DFT results

Co2FeO4 (space group Fd-3m) by DFT (r2SCAN) → computed E<sub>gap</sub> 0.0 eV
cesium silver bismuth bromide double perovskite by an optimally tuned hybrid with spin-orbit coupling → computed E<sub>gap</sub> 2.6 eV [lab value: band gap 1.95 eV (double perovskite, single crystal, indirect)]
RaLuCuSe3 (space group P21/m) by DFT (r2SCAN) → computed E<sub>gap</sub> 0.9 eV
BaUO3Br (space group I4mm) by r2SCAN+rVV10 → computed E<sub>gap</sub> 1.3 eV
barium bromoiodide (space group Pnma, No. 62) by hybrid DFT (HSE06) → computed E<sub>gap</sub> 4.4 eV [lab value: optical gap 5.3 eV (78 K)]
cesium molybdenum oxide (Cs<sub>3</sub>MoO<sub>3</sub>) (space group C2/m, No. 12) by DFT (r2SCAN) → computed E<sub>gap</sub> 0.6 eV
TiTa<sub>4</sub>W<sub>3</sub> intermetallic (space group Im-3m, No. 229), no spin by DFT (r2SCAN) → computed E<sub>gap</sub> 0.0 eV
hafnium zirconium oxide (Hf<sub>2</sub>Zr<sub>3</sub>O<sub>10</sub>) (space group I4/mmm, No. 139) by DFT (r2SCAN) → computed E<sub>gap</sub> 3.9 eV
potassium tetrafluoroaurate (space group Cc, No. 9) by DD-r2SCANH with spin-orbit coupling → computed E<sub>gap</sub> 8.6 eV
hexagonal cadmium sulphide, at 6 GPa by HSE06@PBE → computed E<sub>gap</sub> 2.3 eV [lab value: CdS (greenockite, P63mc) at ambient pressure: band gap 2.4 eV]
rock-salt BaS (space group Fm-3m) by PBE0@PBE → computed E<sub>gap</sub> 3.7 eV [lab value: band gap 3.8 eV (rock salt, indirect)]
hcp Y (space group P63/mmc) by BLYP → computed E<sub>gap</sub> 0.0 eV [lab value: band gap 0 eV (α, a metal, no gap)]